First-principles data

CoPt₄Cu₂ in Cmmm, No. 65
functional: DFT-r2SCAN
m(Co): 2.28 μ_B

PbGeP2 in I-42d
functional: DFT-PBEsol
remark: without LO-TO splitting
highest phonon wavenumber at q = 0 (without LO–TO splitting): 373 cm^-1

K2TiSi6O15 in P-1
functional: DFT-r2SCAN
volume: 13.3 Å^3/atom
measured: volume 13.22 Å³/atom (diffraction)

(110)-oriented TiMnIrSn surface in F4̄3m, No. 216, 8.7 Å film
functional: r2SCAN+rVV10
remark: doubtful: it includes the strain energy of another functional's geometry
specific surface energy: 1.34 J m-2

Ag₂Cu₃ in P4₂/m, No. 84, copper-site cadmium (next to 6 Ag and 6 Cu), 1 in 18
functional: DFT (LDA)
remark: doubtful: it includes the strain energy of another functional's geometry
substitution energy: -0.08 eV

Li₂PaF₇ in C2/c, No. 15
functional: DFT-r2SCAN
theoretical bandgap: 4.70 eV

CsLiCl2 in P4/nmm
functional: DFT-PBEsol
theoretical bandgap: 5.17 eV

ReW₃S₄Se₄ in Imm2, No. 44
functional: GFN1-xTB (tight binding)
remark: doubtful: it relaxed to a cell whose proportions differ from the given one's by over 8%
density of states within about 0.4 eV of the Fermi energy: 0.220 states/eV per atom

SrAg₃As₂ in C2/m, No. 12
functional: DFT-HSE06
theoretical bandgap: 0.00 eV

ZrNi2B2 in I4/mmm
functional: DFT-r2SCAN
calculated density: 7.431 g/cm^3
nearest-neighbor distance averaged over all atoms: 2.090 Å
cell length a: 3.433 Å
c-axis lattice parameter: 8.730 Å
mean bond length between the Zr site and its 16 nearest neighbours: 2.682 Å

CaAu₂Bi in Amm2, No. 38
functional: DFT-r2SCAN
g(E_F): 0.43 per eV per atom

CaLaCuAl₇ in P4mm, No. 99
functional: DFT-r2SCAN
bare Drude plasma energy: 3.31 eV
smallest principal value of unscreened ħω_p: 1.99 eV
lowest volume plasmon energy E_p: 13.63 eV
solar absorptance of an opaque sample: 37 %
luminous transmittance T_lum for a 10 nm thin film: 15 %
width of the hyperbolic frequency range: 0.00 eV

ScTiN₂ in P4/nmm, No. 129
functional: r2SCAN+rVV10
plasma energy (minimum over polarisation directions): 1.95 eV
E_p,mid/E_p,max of the three principal plasma energies: 1
solar absorptivity of a planar surface: 47 %
T_vis (daylight, 10 nm thick film): 68 %
plasmonic figure of merit −ε′/ε″ at 633 nm: 0.00
reflectivity at 633 nm: 21 %

NiCoV4O12 in P1
functional: r2SCAN+U
per-atom electron population of the occupied O(2p) states: 4.8
occupied O 2p band center relative to the valence band maximum: -3.02 eV

amorphous Ta2O5 on monolayer WSe2
functional: DFT-r2SCAN
remark: a learned potential made the glass; this method failed its lab check
density of the dielectric: 6.855 g/cm^3
electronic dielectric constant of the gate insulator: 3.909

Mg₂Cd₃TeS₄ in P2₁, No. 4, light: lamp, lifetime: 1, gap: HSE06, bands: semilocal
functional: AMSET (on r2SCAN's bands)
electron mobility μ_n in the solar cell: 150.6 cm²/(V s)
μ_p in the cell: 4.9 cm²/(V s)

Mg4Pd5In in P4/mmm
functional: DFT-r2SCAN
Pd 4d PDOS at E_F (states/eV/Pd atom): 0.21
In 5s PDOS at E_F (states/eV/In atom): 0.082
In 5p PDOS at E_F (states/eV/In atom): 0.43

Pt₅CuZn₆ in P2/m, No. 10
functional: DFT-r2SCAN
real part of the relative permittivity at 633 nm: -6.8
Im(ε) at 633 nm: 14

Cs₂Ho₂HfTe₆ in C2/m, No. 12
functional: r2SCAN+rVV10
remark: 4f levels left out
convex hull distance ΔE_hull: 12 meV atom⁻¹
calculated density: 5.89 g/cm^3
energy of formation including the spin-orbit interaction: -1.444 eV atom⁻¹

Li₂CrCl₄ in C2/m, No. 12
functional: r2SCAN+U
ω_max: 361 cm^-1
highest zone-centre LO frequency: 361 cm^-1
⟨ω_ph⟩: 181 cm^-1
Debye temperature from the mean phonon frequency: 346 K
widest phononic band gap: 0 cm^-1
vibrational energy at 0 K: 33.6 meV atom⁻¹

Rb2TlFeF6 in P21/c
functional: r2SCAN+U
ΔE_f: -2.70 eV atom⁻¹

Ta₃Nb₂CrC₆ in P3m1, No. 156, chromium-site nickel, 1 in 4
functional: DFT-r2SCAN
density of states within about 0.4 eV of the Fermi energy: 0.311 states/eV per atom
spin polarisation in the vicinity of the Fermi level: -3.43 %
max. atomic spin moment m_s: 2.233 μ_B

Sc₂PdZn in P4/mmm, No. 123
functional: DFT-r2SCAN
g(E_F): 0.62 per eV per atom

Li₃Zn in P6̄m2, No. 187
functional: HSE12s
density of states within about 0.2 eV of the Fermi energy: 0.333 states/eV per atom
mean Fermi speed: 8.944 10⁵ m/s